Simulation summary

Formula; Symmetry; Case; Functional; Remark; Result; experimental value
Cs2PbCl6 (caesium hexachloroplumbate(IV)); Fm-3m; (001) in-plane biaxial strain of +1.2%; PET-MAD-S 1.6+D3(BJ) (machine-learned potential); -; mean atomic volume 31.6 Å³ per atom; unstrained Cs2PbCl6 (Fm-3m): volume = 31.57 Å³/atom (diffraction)
cubic perovskite YAlO3; Pm-3m; -; DFT-LDA; -; directionally averaged hole effective mass (harmonic mean) 0.725 mₑ; -
Sb2O3 (antimony sesquioxide); P2_1/c; -; r²SCAN; -; "mass density 5.46 g/cm³; E_hull (compound itself excluded from the hull) 24 meV atom⁻¹; E_coh 4.10 eV/atom"; "Sb2O3 (phase not stated): cohesive energy = 4.0547 eV per atom (0 K); Sb2O3 (valentinite, Pccn): density = 5.67 g/cm³ (listed as specific gravity)"
ScNiC2; Amm2; -; r²SCAN; -; "K 183 GPa; modulus of elasticity in shear 105 GPa; E-modulus 263 GPa"; -
Ag5Ga5Te6S4; C222; -; r2SCAN+rVV10; -; "mass density 5.63 g/cm³; E_coh 3.31 eV/atom"; -
KRh(PO4)2; C2/m; -; r²SCAN; -; "mass density 3.37 g/cm³; E_hull (compound itself excluded from the hull) 55 meV atom⁻¹; E_coh 4.84 eV/atom"; -
CsGa27Ge25Te26; R3; -; r2SCAN+rVV10; -; ΔHf -0.28 eV/atom; -
Cs2AuI7; I4/mmm; -; r2SCAN+rVV10; -; mean atomic volume 45.9 Å³ per atom; -
BaAg6As2; P4/mmm; -; r²SCAN; -; mean atomic volume 21.0 Å³ per atom; -
Ca2SnZrO6; Fm-3m; at 5 GPa; PET-MAD-S 1.6+D3(BJ) (machine-learned potential); -; frequency of the lowest Γ-point optical mode (negative values denote imaginary frequencies) -252.6 cm-1; -
Ta2CN; P-6m2; -; optB88-vdW; -; near-Fermi-level density of states (DOS, window half-width ≈ 0.4 eV) 0.489 states/eV per atom; -
FeTi2VO7; Cc; -; r2SCAN+U; -; "mass density 4.34 g/cm³; E_hull (compound itself excluded from the hull) 169 meV atom⁻¹"; -
Ba2ReTcO6; P4/mmm; -; r²SCAN; -; ΔHf -2.36 eV/atom; -
β1-NiZn; P4/mmm; -; PET-OMat-S (machine-learned potential); -; frequency of the lowest Γ-point optical mode (negative values denote imaginary frequencies) 213.4 cm-1; -
Sr2HfReO6; P2_1/c; -; r²SCAN; -; "mass density 8.09 g/cm³; E_hull (compound itself excluded from the hull) 34 meV atom⁻¹"; -
Rb3KNa2P2; P-4m2; -; a fit to the RPA's screening (on r2SCAN's bands); -; reciprocal screening length 1.12 Å⁻¹; -
zinc-blende ZnSe; F-43m; +1% biaxial strain in the (111) plane; PET-OMat-S (machine-learned potential); -; mean atomic volume 24.0 Å³ per atom; unstrained ZnSe (F-43m): volume = 22.76 Å³/atom (diffraction)
KLuZn2Ge2; P-3m1; -; r²SCAN; -; "mass density 5.88 g/cm³; E_hull (compound itself excluded from the hull) 7 meV atom⁻¹; E_coh 3.08 eV/atom; density of states at the Fermi level 0.18 per eV per atom"; -
Na2Pt2B; P4/mbm; wavelength: 633, thickness: 10; GGA-PBEsol; -; "colour coordinate a* 2; CIELAB yellow-blue coordinate b* -16; chroma C* 16; integrated solar absorptance A_sol of an optically flat surface 59 %; visible light transmission (VLT) at 10 nm film thickness 54 %; width of the photon-energy range with indefinite permittivity 0.38 eV"; -
MoSSe; P-3m1; 2D sheet, 4-layer; PBE+D3(BJ); -; cleaving energy 0.54 J m-2; -
BiPaO4; P4/mmm; -; r²SCAN; -; ΔHf -2.83 eV/atom; -
CdGeO3 ilmenite; R-3; -; DD-r2SCANH with spin-orbit coupling; -; calculated band gap Eg 4.39 eV; -
Si3P2; P3m1; -; DD-r2SCANH; -; difference between the lowest direct and fundamental band gaps (E_dir − Eg) in DD-r2SCANH 1.35 eV; -
tetragonal cesium hydrogen fluoride; -; -; GGA-PBE; -; mean atomic volume 19.5 Å³ per atom; -
LiAlSe2 (lithium aluminum diselenide); P2_12_12_1; -; r²SCAN; -; "mass density 3.33 g/cm³; E_hull (compound itself excluded from the hull) 42 meV atom⁻¹; E_coh 3.78 eV/atom"; -
HfZrSe4; P-3m1; temperature: 300; Boltzmann equation in PET-MAD, on a structure that the potential relaxed and DFT didn't; -; "wave-like tunneling fraction of κL at room temperature from the Boltzmann transport equation with a machine learning potential 1 %; four-phonon scattering fraction for heat-carrying phonons at room temperature (BTE, MLIP) 9 %; thermal-conductivity-weighted median phonon mean free path at room temperature from the BTE with a machine-learning interatomic potential 55.1 nm"; -
TaNb2O3; P4/mmm; -; r²SCAN; -; mean atomic volume 12.5 Å³ per atom; -
YSb(BO3)2; R-3; -; GGA-PBE; -; mean atomic volume 12.4 Å³ per atom; -
LiCd13Ti6Cl38; P1; -; r2SCAN+U+rVV10; the magnetic order is undecided; magnetic moment 0.02 μB/atom; -
BN (boron nitride); P-6m2; 2D sheet, 2-layer; rev-vdW-DF2; -; directionally averaged hole effective mass (harmonic mean) 1.305 mₑ; -
WO3; P6; -; r²SCAN; -; "mass density 4.79 g/cm³; E_hull (compound itself excluded from the hull) 59 meV atom⁻¹; E_coh 6.38 eV/atom"; WO3 (P21/c): density = 7.16 g/cm³ (specific gravity), cohesive energy = 2439.8 kJ/mol (enthalpy of atomisation at 298.15 K)
BiSeBr (bismuth selenide bromide); Pnma; -; r2SCAN+rVV10; -; ΔHf -0.61 eV/atom; -